DFT (r2SCAN) run on MgNi2Ga (P4/mmm) finished: computed energy gap = 0.00 eV
DFT (r2SCAN) run on NiYGe3 (#65) finished: λ = 0.43, proportion of the total e-ph coupling strength λ carried by the three lowest-lying branches = 19 %, superconducting transition temperature = 0.44 K, Tc^aniso = 0.74 K, McMillan Tc = 0.50 K, Tc (Allen-Dynes) = 0.51 K; vs observed: superconducting temperature 0.46 K (by electrical resistivity and heat capacity, on a polycrystal)
DFT (r2SCAN) run on RhTiSr (#129) finished: main component Vzz of the EFG tensor at Sr = 1.12 ×10²¹ V/m², (Vxx − Vyy)/Vzz at the Sr site = 0.00, size of the Sr NMR quadrupolar coupling CQ = 8.29 MHz, highest nuclear quadrupole resonance frequency of strontium = 1.38 MHz, main component Vzz of the EFG tensor at Ti = 2.78 ×10²¹ V/m², (Vxx − Vyy)/Vzz at the Ti site = 0.00
HSE06+SOC run on Si0.5Ge0.5–Si0.375Ge0.625 heterointerface, coherently strained to (001)-oriented Si0.75Ge0.25 finished: conduction band offset Ec(Si0.375Ge0.625) − Ec(Si0.5Ge0.5) = 0.047 eV, valence band offset Ev(Si0.5Ge0.5) − Ev(Si0.375Ge0.625) = -0.135 eV, computed band gap of Si0.5Ge0.5 = 0.902 eV, computed band gap of Si0.375Ge0.625 = 0.814 eV
DFT (r2SCAN) run on Al5Ga7 (#12) finished: cell volume per atom = 16.9 A^3/atom
DFT (r2SCAN) run on Ag2PO4 (#139) finished: arithmetic mean of the phonon frequencies = 374 1/cm, Debye temperature θD from the average phonon frequency = 717 K, widest gap in the phonon density of states = 338 1/cm, zero-point energy correction = 69.5 meV atom⁻¹, specific heat at constant volume at 298 K = 0.416 J g⁻¹ K⁻¹
HSE06+D3(BJ) run on zirconium ditelluride (#186) finished: electronic density of states near the Fermi level (within about 0.2 eV) = 0.247 states/eV per atom, G_VRH = 23.82 GPa, Young's modulus E in the Hill approximation = 58.20 GPa, elastic modulus C11 = 76.77 GPa, elastic modulus C12 = 14.83 GPa, elastic modulus C13 = 16.49 GPa
DFT (r2SCAN) run on In2W3O12 (Pbcn) finished: highest lattice vibrational frequency = 1032 1/cm, arithmetic mean of the phonon frequencies = 375 1/cm, Debye temperature θD from the average phonon frequency = 720 K, widest gap in the phonon density of states = 428 1/cm, zero-point energy correction = 69.8 meV atom⁻¹, specific heat at constant volume at 298 K = 0.326 J g⁻¹ K⁻¹
DFT (r2SCAN) run on Li2MgCl4 (Cmmm), Sb substituting for Mg, 1 in 4 finished: length of lattice vector a = 7.323 Å, cell parameter along the b axis = 10.33 Å, lattice parameter c = 3.780 Å, mean dopant–neighbour distance over the 6 closest atoms = 2.830 Å, volume change per atom = 5.992 %
r²SCAN+rVV10 run on RuBrCl5 (C2/c) finished: main component Vzz of the EFG tensor at Ru = 6.83 ×10²¹ V/m², (Vxx − Vyy)/Vzz at the Ru site = 0.41, size of the Ru NMR quadrupolar coupling CQ = 76.0 MHz, highest nuclear quadrupole resonance frequency of ruthenium = 22.1 MHz, main component Vzz of the EFG tensor at Br = 123 ×10²¹ V/m², (Vxx − Vyy)/Vzz at the Br site = 0.03
r²SCAN+rVV10 run on (10-14) Ba2SeS surface (#166), terminated by Ba2SeS over Ba2SeS, from the bulk band edges finished: valence band maximum below the vacuum level = 4.58 eV
hybrid DFT (HSE06) run on Al2MgSiN4 (#31) finished: B (HSE06) = 201 GPa, shear modulus (HSE06) = 122.3 GPa, elastic modulus E at the HSE06 level = 305 GPa
r²SCAN+rVV10 with HSE06 band edges run on cubic BP (110) on a monoclinic ZnWO4 (010) substrate finished: valence band offset Ev(BP) − Ev(ZnWO4) = 2.69 eV, conduction band offset Ec(BP) − Ec(ZnWO4) = 0.288 eV
DFT (r2SCAN) run on AuZr4C3 (#194) finished: σ_abs/V for a small spherical nanoparticle in water at λ = 400–700 nm = 16 μm²/μm³, σ_abs/V for a small spherical nanoparticle in water at λ = 700–1350 nm = 5.9 μm²/μm³
r²SCAN+rVV10 run on RbTlNbBr6 (C2/c) finished: absolute local spin moment on Nb including SOC = 0.70 μ_B, net spin moment with SOC = 1.00 μB per formula unit
DFT-PBEsol run on DyLi2Pb (Fm-3m), on the lattice of DyPd2Pb finished: elastic modulus C44 = 35.45 GPa, maximum local spin moment = 4.517 μ_B, Poisson's ratio (Voigt–Reuss–Hill average) = 0.203, longitudinal sound speed in the polycrystalline material = 3.304 km/s, polycrystalline transverse sound velocity = 2.017 km/s, Debye temperature (elastic) = 246.5 K
r²SCAN+U+rVV10 run on WAlO2Cl4 (#12) finished: computed energy gap = 3.49 eV
r²SCAN+U+rVV10 run on Mo2Cs3Cl9 (#194), at 300 kelvin finished: κL along a = 0.59 W/(m·K), b-axis lattice thermal conductivity = 0.59 W/(m·K), κL,c = 0.55 W/(m·K)
Boltzmann equation in r²SCAN+U, with Gd's mass set to 56.5 run on orthorhombic TiGd2O5, temperature: 300, mass of: Gd, mass: 56.5 finished: mean relative phonon linewidth at 300 K (BTE, r2SCAN+U, one element's mass changed) = 1.73 %, interband tunnelling share of the lattice thermal conductivity at 300 K (Boltzmann equation, r²SCAN+U, modified mass for one element) = 7.82 %, four-phonon scattering fraction for heat-carrying phonons at 300 K (BTE, r2SCAN+U, one element's mass changed) = 3.2 %, phonon MFP at 50% κL accumulation at 300 K from the r2SCAN+U BTE with the atomic mass of one element modified = 46.3 nm
DFT (r2SCAN) run on IrNi3Co6 (#11) finished: orbital-resolved DOS at EF for Co 3d (eV⁻¹ per Co atom) = 0.58, orbital-resolved DOS at EF for Ni 3d (eV⁻¹ per Ni atom) = 0.49, orbital-resolved DOS at EF for Ir 5d (eV⁻¹ per Ir atom) = 0.41
DFT (r2SCAN) run on ScNa2Cl5 (#123) finished: heat of formation = -2.10 eV per atom
r²SCAN+rVV10 run on C10H14B2CdCl4N2O4 (#2) finished: energy separation ΔE to the next valence band = 0.00 eV
DFT (r2SCAN) run on PtCaGe (#14) finished: ε′(633 nm) = -0.99, imaginary part of the relative permittivity at 633 nm = 18
DFT (r2SCAN) run on Na6SeO6 (#148) finished: main component Vzz of the EFG tensor at Na = -2.60 ×10²¹ V/m², (Vxx − Vyy)/Vzz at the Na site = 0.51, size of the Na NMR quadrupolar coupling CQ = 6.53 MHz, highest nuclear quadrupole resonance frequency of sodium = 3.40 MHz, main component Vzz of the EFG tensor at Se = 0.21 ×10²¹ V/m², (Vxx − Vyy)/Vzz at the Se site = 0.00
r²SCAN+SOC run on SnPtSe4 (#12) (remark: The undoped crystal's own electrons and holes change the coefficient by 10 μV/K or more up to 10¹⁹ per cm³ at 900 K, and the second set's often at heavier doping and lower temperature too. Those values hang on the gap, and on giving electrons and holes the same relaxation time. r2SCAN usually makes a gap too narrow. HSE06 gives these bands a gap of 0.99 eV) finished: undoped Seebeck coefficient α at 600 K (scattering rate ∝ DOS) = 560 μV K⁻¹, undoped Seebeck coefficient α at 900 K (scattering rate ∝ DOS) = 380 μV K⁻¹
DFT (r2SCAN) run on ZnHf2Si2 (#12) finished: ε′(633 nm) = 5.6, imaginary part of the relative permittivity at 633 nm = 21
hybrid DFT (HSE06) run on CaF2 (Fm-3m), Ru migration by the interstitial mechanism, fluorite-type, charge +1, unpaired electrons: 3 (remark: 1 of the search's elastic bands or relaxations gave no result, which could hide a lower path; r2SCAN's barrier changed by -0.36 eV from the smaller supercell to the larger, so it may not be converged in the cell's size) finished: 3D migration barrier = 2.56 eV
DFT (r2SCAN) run on Hf4CuSi4–SiGe (001) interface finished: interfacial energy = 0.00 J m⁻²
r²SCAN+rVV10 run on C11H10Cl2N2O4 (#2) finished: n(N 2p) per atom summed over filled states = 3.3, centroid of the occupied N 2p PDOS (E_VBM = 0) = -5.57 eV, n(Cl 3p) per atom summed over filled states = 5.1, centroid of the occupied Cl 3p PDOS (E_VBM = 0) = -3.48 eV
r²SCAN+rVV10 run on Bi8Rh3Fe (#8) finished: shear modulus G = 43 GPa, modulus of elasticity in tension = 110 GPa
r²SCAN+U run on Li3Cr3GeO8 (R-3m) finished: electron effective mass mn* (density of states) = 6.1 mₑ, effective conduction band density of states (300 K) = 3.8e+20 cm^-3, gap to the next-higher conduction band in the same spin channel = 0.02 eV, hole effective mass = 5.4 mₑ, hole DOS mass mdh = 7.1 mₑ, Nv at 300 K = 4.7e+20 cm^-3
DFT (r2SCAN) run on PuBi2Na3S6 (#12) finished: absolute local spin moment on Pu including SOC = 4.56 μ_B